First-principles data

- GdTeSe2O (P4/nmm): DFT (PBEsol) lowest optical phonon at the zone centre (negative if imaginary) 35.49 cm⁻¹
- rock-salt PbS, [110]–[001] shear strain: +1.5%: rVV10 lowest optical phonon at the zone centre (negative if imaginary) 56.25 cm⁻¹
- BaWSe4 (I41/amd), -1% biaxial strain in the (001) plane: r2SCAN meta-GGA lowest optical phonon at the zone centre (negative if imaginary) -28.81 cm⁻¹
- ordered Rb0.5Na0.5GeH3 (Pm), fixed KNaGe2H6 cell: r2SCAN meta-GGA lowest optical phonon at the zone centre (negative if imaginary) 61.76 cm⁻¹, mean electronic relative permittivity 3.771, long-wavelength refractive index (mean over directions) 1.942
- Mg2SeTe (I-42d): r2SCAN meta-GGA lowest optical phonon at the zone centre (negative if imaginary) 67.71 cm⁻¹, mean lattice thermal conductivity at 300 K 11.05 W/(m K), lattice thermal conductivity across the c axis at 300 K 11.23 W/(m K), lattice thermal conductivity along the c axis at 300 K 10.67 W/(m K), mean lattice thermal conductivity at 300 K with a single isotope of each element 11.62 W/(m K)
- Nb3W (Pm-3n), [001]–[110] shear strain: +2.25%: r2SCAN meta-GGA lowest optical phonon at the zone centre (negative if imaginary) 95.09 cm⁻¹
- ordered CaZnS1.5Se0.5 (Pm): PET-OMat-S (machine-learned potential) lowest optical phonon at the zone centre (negative if imaginary) 43.67 cm⁻¹
- AlYO3 (R-3): DFT (PBEsol) lowest optical phonon at the zone centre (negative if imaginary) 177.7 cm⁻¹, mean electronic relative permittivity 4.005, long-wavelength refractive index (mean over directions) 2.001, birefringence (extraordinary less ordinary index) -0.041; vs lab value: AlYO3 (Pnma): size of the birefringence = 0.017 (single crystal, at 589 nm); AlYO3 (orthorhombic distorted perovskite (Pbnm), Pnma): electronic permittivity = 3.625 (single crystal, along b, 300 K, spectroscopic ellipsometry); AlYO3 (perovskite): refractive index = 1.94 (emission peak 347 nm)
- Cu2GaTlS4 (I-42m): MACE-MPA-0 (machine-learned potential) lowest optical phonon at the zone centre (negative if imaginary) 62.20 cm⁻¹
- CdHgZn2S4 (P-42m), +5.4% shear strain between [110] and [001]: PET-OMAD-S (machine-learned potential) lowest optical phonon at the zone centre (negative if imaginary) 40.69 cm⁻¹
- TiNbGe2As2 (P4mm): r2SCAN meta-GGA lowest optical phonon at the zone centre (negative if imaginary) 104.1 cm⁻¹
- ordered K1.5Na0.5N2Br (Cm), fixed K3NaN4Cl2 cell: PET-MAD-S 1.6 (machine-learned potential) lowest optical phonon at the zone centre (negative if imaginary) 60.83 cm⁻¹
- LiHgBiF6 (P3), +0.5% [0001] uniaxial strain: r2SCAN meta-GGA lowest optical phonon at the zone centre (negative if imaginary) 48.11 cm⁻¹, mean electronic relative permittivity 3.194, long-wavelength refractive index (mean over directions) 1.787, birefringence (extraordinary less ordinary index) 0.040
- ordered Sn0.125Ge0.625Si0.25 (Cmm2), (001) biaxial strain, ε∥ = +4.5%, ε⊥ = 0: r2SCAN meta-GGA lowest optical phonon at the zone centre (negative if imaginary) 79.86 cm⁻¹
- ZrGeO4 (Cmmm): DFT (PBEsol) lowest optical phonon at the zone centre (negative if imaginary) 122.7 cm⁻¹, mean electronic relative permittivity 4.934, long-wavelength refractive index (mean over directions) 2.221
- CaAu4P2 (Cmmm): PET-MAD-S 1.6 (machine-learned potential) lowest optical phonon at the zone centre (negative if imaginary) 43.01 cm⁻¹
- Li7TaO6 (R3), +2.4% uniaxial strain along [0001], other dimensions held: DFT (PBEsol) lowest optical phonon at the zone centre (negative if imaginary) 178.5 cm⁻¹, mean electronic relative permittivity 3.477, long-wavelength refractive index (mean over directions) 1.865, birefringence (extraordinary less ordinary index) 0.061
- Ca2LaNbO6 (R3), +2% biaxial strain in the (0001) plane, other dimensions held: r2SCAN meta-GGA lowest optical phonon at the zone centre (negative if imaginary) 125.6 cm⁻¹, mean electronic relative permittivity 4.117, long-wavelength refractive index (mean over directions) 2.029, birefringence (extraordinary less ordinary index) -0.062
- LuPd4In (F-43m): r2SCAN meta-GGA lowest optical phonon at the zone centre (negative if imaginary) -64.77 cm⁻¹
- Mg3V2O8 (Cmce), -1% biaxial strain in the (001) plane: r2SCAN meta-GGA lowest optical phonon at the zone centre (negative if imaginary) 143.3 cm⁻¹, mean electronic relative permittivity 3.575, long-wavelength refractive index (mean over directions) 1.891
- WRuN (C2/m): DFT (PBEsol) lowest optical phonon at the zone centre (negative if imaginary) 122.5 cm⁻¹
- Sn5GeSi3C (Cm), (001) biaxial strain, ε = -1.5%: DFT (PBEsol) lowest optical phonon at the zone centre (negative if imaginary) 47.99 cm⁻¹
- ZnTaF6 (P312): r2SCAN meta-GGA (remark: doubtful: a missing or small moment may come from starting with too little spin, or none) lowest optical phonon at the zone centre (negative if imaginary) 84.38 cm⁻¹
- Al5P3O3 (Pmm2): r2SCAN meta-GGA lowest optical phonon at the zone centre (negative if imaginary) 93.49 cm⁻¹
- Mg2Sc2MoWO8 (C2/m): HISS (remark: not the ground state) lowest optical phonon at the zone centre (negative if imaginary) -143.2 cm⁻¹
- Cd2Zn5S5Te2 (R3m): Stillinger-Weber (force field) lowest optical phonon at the zone centre (negative if imaginary) 34.10 cm⁻¹
- Pt2Al3 (P-3m1), -1.2% [0001] uniaxial strain: DFT (PBEsol) lowest optical phonon at the zone centre (negative if imaginary) 112.4 cm⁻¹
- Ta4N2PAs (P-6m2): DFT (PBEsol) lowest optical phonon at the zone centre (negative if imaginary) 72.72 cm⁻¹
- MnFe5 (F-43m), external pressure of 5 GPa: HISS (remark: doubtful: the run may have ended in a false, metastable or unconverged electronic or spin state) lowest optical phonon at the zone centre (negative if imaginary) -371.7 cm⁻¹
- GeSb2SeTe3 (R3m): r²SCAN+rVV10 lowest optical phonon at the zone centre (negative if imaginary) 32.68 cm⁻¹
- CrCdInF6 (P312): PET-OMat-S (machine-learned potential) lowest optical phonon at the zone centre (negative if imaginary) 54.67 cm⁻¹
- VRuGe (P-6m2): HSE06 hybrid DFT lowest optical phonon at the zone centre (negative if imaginary) 80.12 cm⁻¹